Calculated properties

Formula	Space group	Case	Functional	Remark	Result	experimental value
tetragonal silver gold cadmium antimonide AgAuCd2Sb2	P-4m2, tetragonal	-	SCAN	doubtful	density of states within about 0.4 eV of the Fermi level 0.317 states/eV per atom	-
LiFe2OF5	Cm	-	PBE+U	-	density 3.38 g/cm³	-
rhombohedral palladium bismuth antimonide Pd2Bi2Sb	R3m, rhombohedral	-	anisotropic Eliashberg theory in PBEsol	-	superconducting temperature by anisotropic Eliashberg theory 2.0 K	-
CuPt-ordered In0.5Ga0.5Sb	-	(11-20)-oriented surface, 8.9 Å film	DFT (LDA)	-	surface ionization energy 4.7 eV	-
aluminum arsenide AlAs	-	at 1 GPa	DFT-PBEsol	without LO-TO splitting	highest zone-center phonon frequency 359 cm-1	AlAs (zinc blende, F-43m) at ambient pressure: highest zone-centre phonon = 363 cm⁻¹ (Raman)
monoclinic RuReBr2Cl4	C2/m, monoclinic	-	r2SCAN+rVV10	-	volume 25 Å³/atom	-
rhombohedral lithium tin sulfide Li4SnS3	R-3m, rhombohedral	-	DFT-r2SCAN	-	density 2.79 g/cm³; energy above competing phases 53 meV/atom; cohesive energy 3.50 eV/atom	-
tetragonal ordered Hf0.2Zr0.8O2	I4/m, tetragonal	(100)-oriented surface, 8.0 Å film	DFT-PBEsol	-	calculated band gap 0.8 eV	-
hcp Lu	-	at 4 GPa	DFT-PBE	without LO-TO splitting	highest zone-center phonon frequency 137 cm-1	-
monoclinic cesium gold selenide CsAuSe3	C2/c, monoclinic	-	r2SCAN+rVV10	-	formation energy -0.6 eV/atom	-
orthorhombic cesium lead antimonide CsPbSb	Cmc2_1, orthorhombic	temperature: 600, doping: 20	DFT-r2SCAN	-	conductivity mass with 10²⁰ electrons per cm³ at 600 K 0.60 mₑ; complexity factor with 10²⁰ electrons per cm³ at 600 K 2.3; peak power factor with electrons at 600 K for 10 fs along the best axis 45.9 μW/(cm K²); conductivity mass with 10²⁰ holes per cm³ at 600 K 0.54 mₑ; complexity factor with 10²⁰ holes per cm³ at 600 K 1.7; peak power factor with holes at 600 K for 10 fs along the best axis 18.4 μW/(cm K²)	-
cubic BaFeO3	Pm-3m	-	DFT-r2SCAN	-	mass that the first step gives off as O2 3.3 %	-
rock-salt HfC	Fm-3m, cubic	-	TPSS	-	calculated band gap 0.0 eV	-
monoclinic zirconium tin sulfide ZrSn2S6	C2/m, monoclinic	sheet, 1 layer	r2SCAN+D3(BJ)	-	cleavage energy 0.3 J/m2	-
cubic MoAu3 intermetallic	Fm-3m, cubic	-	DFT-PBE	not the ground state	largest spin moment on one atom 1.138 μB	-
cubic lithium scandium indium bromide LiScIn2Br6	Fm-3m, cubic	gap: HSE06	the Bethe-Salpeter equation (on r2SCAN's bands)	-	binding energy of the lowest singlet exciton by the Bethe-Salpeter equation 0.836 eV; height of the first bright exciton above the lowest singlet 332 meV; separation of the lowest singlet from the first that isn't dark 332 meV; total oscillator strength of the first bright exciton 2.10 per nm³; best-polarised oscillator strength of the first bright exciton 2.1 per nm³; height of the lowest singlet exciton above the lowest triplet 84.2 meV	-